DFT results

* rocksalt titanium monocarbide (space group #225), -1.2% biaxial strain in the (001) plane: rev-vdW-DF2 volume 10 Å³/atom [experimental value: unstrained TiC (Fm-3m): volume = 10.13 Å³/atom (diffraction)]
* CaGd3SbO4 (space group #8): PBE volume 19 Å³/atom
* NaBiCu2O4 (sodium bismuth copper oxide) (space group #63): r2SCAN volume 13 Å³/atom
* intermetallic Y2PdAl (space group #225): r2SCAN volume 23 Å³/atom
* CuAl4 (space group I4/m): r2SCAN volume 15 Å³/atom
* ZnSb6O13 (space group #146): r2SCAN volume 14 Å³/atom
* intermetallic CuRu3 (space group #187): PBEsol volume 13 Å³/atom
* SrNiPd4Sb3 (strontium nickel palladium antimonide) (space group #36), no spin: r2SCAN volume 21 Å³/atom